Within r2SCAN+rVV10 shifted to the HSE06 gap, TmAgP2Se6 (space group P-31c) is found to have an ordinary refractive index at 589 nm of 3.03 and a refractive index n in the crystallographic c direction at λ = 589 nm of 2.65. Within HSE06 hybrid DFT, scheelite-type CaMoO₄ (+3% uniaxial deformation along [110], cell otherwise fixed) is found to have a computed lowest direct bandgap of 5.050 eV, an E(ε) − E(0) of 4.493 meV per atom and an applied uniaxial stress (σ > 0 for tension) of 3.395 GPa. In the lab, unstrained CaMoO4 (I41/a) shows a band gap of 4.76 eV (single crystal, optical absorption edge). Within HSE06 + SOC, BaAgInSe₃ (space group P2₁/m, No. 11) is found to have a Seebeck coefficient along the maximum-conductivity direction at zero doping and T = 900 K of -278 μV K⁻¹, a thermopower S at 900 K (undoped, direction of second-highest electrical conductivity) of -756 μV K⁻¹ and an intrinsic thermopower along the third most conductive direction at 900 K of -667 μV K⁻¹. CdAlInS₂Te₂ (space group C2, No. 5) was studied in HSE06@PBE, where its computed band gap E_g equals 1.87 eV. FeIrBr₆ (space group P3̄1c, No. 163) (300 K) was studied in r2SCAN+U+rVV10, where its lattice thermal conductivity (κ_l) along [100] equals 3.7 W/m·K, its lattice thermal conductivity along the b axis equals 3.7 W/m·K and its lattice thermal conductivity along the c axis equals 0.77 W/m·K. Within r2SCAN meta-GGA, CuZn₂AlS₄ (space group I4̄2m, No. 121) (remark: signs depend on the cell's orientation) is found to have a Pockels tensor component r41 of 1.03 pm/V and a Pockels tensor component r63 of 0.78 pm/V. Ru₄NiAl₅ (space group C2/m, No. 12) ([010] axis strained uniaxially by +1.5%) was studied in r2SCAN meta-GGA, where its largest Al–ligand distance in the first coordination shell equals 3.034 angstrom and its mean ε_trans equals -0.355 %. Within r2SCAN+rVV10, Rb₂LiRhCl₆ (space group P3̄m1, No. 164) is found to have a hole effective mass m_h* in the (001) plane of 4.8 m_e and a m_h* (∥ c) of 2.7 m_e. Within r2SCAN meta-GGA, LiBaPuS3 (space group Cmcm) is found to have an occupation n_5p per Ba atom of 6.0, an occupied Ba 5p band centre relative to the VBM of -13.48 eV, an occupation n_6d per Pu atom of 2.1, an occupation n_5f per Pu atom of 5.3, an occupied Pu 5f band centre relative to the VBM of -0.73 eV and an occupation n_3p per S atom of 5.0. olivine-type Li₂ZnI₄ was studied in r2SCAN+rVV10, where its distance to the convex hull equals 0.0 meV per atom, its atomization energy per atom equals 2.60 eV/atom, its D_calc equals 4.49 g cm⁻³ and its E_form (SOC) equals -1.053 eV/atom. Ti₂AlAg (space group P4/mmm, No. 123) was studied in EAM (force field), where its volume equals 17.7 A^3/atom. Within r2SCAN+rVV10, Ba₂MnPuSe₅ (space group Cmc2₁, No. 36) is found to have a magnetization of 0.40 T and a spin polarization at the Fermi level of 100 %. Within r2SCAN shifted to the HSE06 gap + SOC, alpha-HC(NH₂)₂SnI₃ (space group Amm2, No. 38) is found to have a computed absorption onset energy minus bandgap of 0.13 eV, a photon energy at which the direct absorption coefficient reaches 10 μm⁻¹ of 1.72 eV, an α at 589 nm (direct transitions only) of 21 per μm and an ideal solar cell efficiency for a 0.5 μm thick absorber with direct absorption only of 22.6 %. CaB₂S₄ (space group Cccm, No. 66) (300 K) was studied in r2SCAN meta-GGA, where its median phonon group velocity (heat-carrying modes, minimum-κ direction) equals 2.4 km/s and its median lifetime of phonons carrying heat along the worst-conducting direction equals 8.5 ps. Within r2SCAN meta-GGA, CaGe₃S₄ (space group Cmcm, No. 63) is found to have a pressure coefficient of the band gap dE_g/dP of -87.5 meV/GPa, a computed dE_g/d ln V of 3.18 eV, a computed volume deformation potential of the minimum direct band gap of 3.18 eV and a hydrostatic bulk modulus of 36.4 GPa. Within r2SCAN+U+rVV10 shifted to the HSE06 gap, FeH₂Br₅ (space group P2₁/m, No. 11) is found to have a computed absorption onset energy minus bandgap of 0.07 eV, a photon energy at which the direct absorption coefficient reaches 10 μm⁻¹ of 2.90 eV, an α at 589 nm (direct transitions only) of 0.00 per μm and an ideal solar cell efficiency for a 0.5 μm thick absorber with direct absorption only of 10.0 %. Na₃Li₂AtO₆ (space group C2/m, No. 12) was studied in r2SCAN meta-GGA, where its effective mass of electrons at an angle of 16° to [101] equals 0.65 m_e, its electron effective mass m_e* along the b direction equals 0.70 m_e and its effective mass of electrons at an angle of 14° to [101̄] equals 0.79 m_e. A Se vacancy (VSe) in Ag₂SnTeSe₂ (space group Cmc2₁, No. 36) (under the most favorable growth conditions for the defect) was studied in r2SCAN+rVV10 with HSE06 band edges (remark: further charges may be stable), where its formation energy in the 0 charge state with the Fermi level at the valence band maximum equals 0.89 eV. Within r2SCAN+U, NiAl₂GeO₆ (space group R3, No. 146) (300 K) is found to have a phonon thermal conductivity of 20 W/m·K, a κ_L (isotopically pure) of 21 W/m·K, a polycrystalline lattice thermal conductivity (100 nm grain size) of 10 W/m·K, a lattice thermal diffusivity α_L of 6.5 mm²/s, a C_V/V of 3.13 MJ/(m³ K) and a heat-capacity-weighted mean anharmonic linewidth relative to frequency (%) of 1.1. Within r2SCAN meta-GGA, ScMg2Zr (space group P4mm) is found to have a Mg–Mg nearest-neighbor distance of 3.12 angstrom and a distance between the nearest scandium and zirconium atoms of 3.13 angstrom. β-MoTe₂ (001) grown on hexagonal Pd₂Si (101̄0) was studied in r2SCAN+rVV10, where its work of separation equals 1.41 J m⁻², its shortest distance across the interface equals 2.64 angstrom and its contact potential difference equals -0.06 eV. TiTa₇ (space group Pm3̄, No. 200) was studied in r2SCAN meta-GGA, where its net spin moment equals 0.00 μ_B/atom. Sc₃HfSn₂C₂ (space group P3m1, No. 156) was studied in r2SCAN meta-GGA, where its elastic constant C11 equals 225 GPa, its elastic constant C12 equals 61.3 GPa, its elastic constant C13 equals 53.0 GPa, its elastic constant C33 equals 217 GPa, its elastic constant C44 equals 69.3 GPa and its elastic constant C14 equals -3.4 GPa. Within r2SCAN meta-GGA, Ti₂IrCu (space group Fm3̄m, No. 225) is found to have an ε_2^inter(3 eV) of 12 and an ε_2^inter(5 eV) of 15. LaAu₃Ga₂ (space group C2/m, No. 12) was studied in r2SCAN meta-GGA, where its unscreened Drude plasma energy equals 4.05 eV, its minimum unscreened ħω_p over polarizations equals 3.26 eV, its ħω of the lowest plasmon equals 11.68 eV, its −ε′/ε″ (633 nm) equals 0.58, its solar absorptance of an opaque sample equals 36 % and its T_lum (film thickness 10 nm) equals 33 %. Within r2SCAN + SOC, p-type carriers in LaZnSn (space group P6₃/mmc, No. 194) (remark: The undoped crystal's own electrons and holes change the coefficient by 10 μV/K or more up to 10²⁰ per cm³ at 300 K, up to 10²¹ at 600 K and up to 10²¹ at 900 K, and the second set's often at heavier doping and lower temperature too. Those values, of which some even have their sign reversed, hang on the overlap, and on giving electrons and holes the same relaxation time. r2SCAN can close a real gap. HSE06 gives these bands no gap) is found to have a thermopower at 900 K for a doping level of 1e+18 cm⁻³ of -43 μV K⁻¹, a thermopower at 900 K for a doping level of 1e+19 cm⁻³ of -43 μV K⁻¹, a thermopower at 900 K for a doping level of 1e+20 cm⁻³ of -41 μV K⁻¹ and a thermopower at 900 K for a doping level of 1e+21 cm⁻³ of 10 μV K⁻¹. Within r2SCAN+U, NiTeO₄ (space group Imma, No. 74) is found to have a √⟨u²⟩ per Cartesian component for Ni at 298 K of 0.076 angstrom, a √⟨u²⟩ per Cartesian component for Te at 298 K of 0.066 angstrom and a √⟨u²⟩ per Cartesian component for O at 298 K of 0.081 angstrom. LiLuS₂ (space group R3̄m, No. 166) ((0001) in-plane biaxial strain of -3%) was studied in TM, where its directionally averaged hole effective mass (harmonic mean) equals 0.526 m_e, its E(ε) − E(0) equals 21.77 meV per atom and its mean in-plane normal stress in the tension-positive convention equals -5.104 GPa. Within r2SCAN meta-GGA, La₁₃Ga₂ (space group P1̄, No. 2) is found to have a distance to the convex hull of 44 meV per atom, an atomization energy per atom of 3.94 eV/atom and a D_calc of 6.19 g cm⁻³. Within r2SCAN meta-GGA, Y₂NiTe (space group Cmcm, No. 63) is found to have a λ_dip (reflectance) of 440 nm and a dip reflectivity R_dip of 32 %. CoSbS (space group Pbca) was studied in r2SCAN meta-GGA, where its average partial charge on cobalt by Bader partitioning equals 0.25 e, its average partial charge on antimony by Bader partitioning equals 0.47 e and its average partial charge on sulfur by Bader partitioning equals -0.72 e. Within r2SCAN meta-GGA, SrCoIrGe₂ (space group I4̄m2, No. 119) is found to have an elastic constant C11 of 189 GPa, an elastic constant C12 of 51.1 GPa, an elastic constant C13 of 54.2 GPa, an elastic constant C33 of 99.1 GPa, an elastic constant C44 of 69.0 GPa and an elastic constant C66 of 74.5 GPa.